Calculated properties

Na7LiO4 (space group P-43m, no. 215) by PBE -> max. Γ phonon freq. (computed cell) 372.4 cm^-1
w-BN, at a pressure of 10 GPa by PBEsol -> bulk modulus 422 GPa; vs lab value: BN (wurtzite, P63mc) at ambient pressure: bulk modulus = 400 GPa (300 K)
Y4AsP2 (space group R-3m) by r2SCAN+rVV10 -> calculated density 4.59 g/cm³, energy relative to the most stable decomposition products 38 meV atom⁻¹, E_coh 5.50 eV per atom, DOS(EF) 0.32 per eV per atom
rhombohedral perovskite RbGeI3 by r2SCAN+rVV10 -> computed band gap 0.7 eV
GeSnO2 (space group Pma2, no. 28) by rev-vdW-DF2 -> formation energy per atom -1.3 eV per atom
HfW3Al2C2 (space group P3m1, no. 156) by PBEsol -> atomic volume 14 Å³/atom
MgZn3Te4 (space group I-42m, no. 121) by r2SCAN -> formation energy per atom -0.7 eV per atom
Mg2TaN3 (space group Immm, no. 71) by r2SCAN -> atomic volume 10 Å³/atom
AgLuTe2 (space group R-3m, no. 166) by r2SCAN+rVV10 -> atomic volume 28 Å³/atom
NaCrTe2 (space group P-3m1) by r2SCAN (remark: the magnetic order is undecided) -> max. atomic moment 3.22 Bohr magnetons, saturation magnetisation μ_0M_s 0.00 T, FM stabilisation energy against the most favourable competing order -1 meV per magnetic atom; vs lab value: saturation moment per atom = 0.65 μB (single crystal, in a saturating field, 2 K, SQUID magnetometry)
Tl2AgCuTe2 (space group Pmn21, no. 31) by r2SCAN+rVV10 -> modulus of rigidity 14 GPa, Young's modulus 39 GPa
delta-UO3 by HISS -> band gap calculated with HISS 4.01 eV, computed Eg^dir − Eg (HISS) 0.35 eV; vs lab value: band gap = 2.17 eV (experimental value quoted from Idriss)
YFeBr (space group P-3m1, no. 164) by r2SCAN+rVV10 -> E_exfol 14.4 meV Å⁻²
CdHgS2 (space group P3m1, no. 156) by LAK -> atomic volume 27 Å³/atom
ErCrO3 (space group Pnma) by r2SCAN+U -> calculated density 8.27 g/cm³, energy relative to the most stable decomposition products -52 meV atom⁻¹
FeTiN2 (space group I41/amd, no. 141) by r2SCAN -> max. atomic moment 3.42 Bohr magnetons, saturation magnetisation μ_0M_s 0.00 T, magnitude of the spin polarization at the Fermi level 0.0 %, FM stabilisation energy against the most favourable competing order -23 meV per magnetic atom